Computed values

Q: What does r2SCAN+rVV10 give for RbIn3Br6 (P2_1/c)?
A: The avg. Bader charge (Rb) is 0.85 e, the avg. Bader charge (In) is 1.00 e and the avg. Bader charge (Br) is -0.64 e.

Task: estimate the DFT-PBEsol result for HgGa4Sb4Te (R3m) ([11-20] axis strained uniaxially by -2%) (remark: without LO-TO splitting).
Answer: highest-frequency Γ mode without LO–TO splitting 219 cm⁻¹

Q: What does DFT-r2SCAN give for Nowotny–Juza LiZnP (remark: signs depend on the cell's orientation)?
A: The piezoelectric charge coefficient d14 is 10.7 pC/N.

Q: What does r2SCAN+U give for Bi2NiGeO6 (R3)?
A: The DOS effective mass m_d* of the conduction band is 0.89 m_e, the effective density of states for electrons at T = 300 K is 2.1e+19 cm^-3, the separation between the lowest conduction band and the next one of the same spin is 0.20 eV, the m_h* is 3.7 m_e, the m*_DOS,h is 8.8 m_e and the valence band effective density of states N_v at 300 K is 6.5e+20 cm^-3.

Task: estimate the r2SCAN+rVV10 result for a film of orthorhombic Cu2GeTe3(010) on rhombohedral Al2O3(0001).
Answer: shortest distance across the interface 2.59 Å and dipole potential step across the interface 0.140 eV

Task: estimate the RPBE result for Al2Mo3O12 (P2_1/c).
Answer: computed E_gap 3.70 eV

Task: estimate the PET-OMat (a learned potential that was trained on PBE), at its own relaxed structure and not DFT's result for RhGa3 (P4_2/mnm).
Answer: formation enthalpy -0.41 eV atom⁻¹
In experiments on it, the formation enthalpy is -179.6 kJ/mol, or -0.4654 eV/atom (powder, high-temperature direct synthesis calorimetry).

Q: What does DFT-r2SCAN give for La3Ag3Ga (C2/m)?
A: The ρλ along the worst axis is 38.4 ×10⁻¹⁶ Ω m² and the transport spin polarization is -3 %.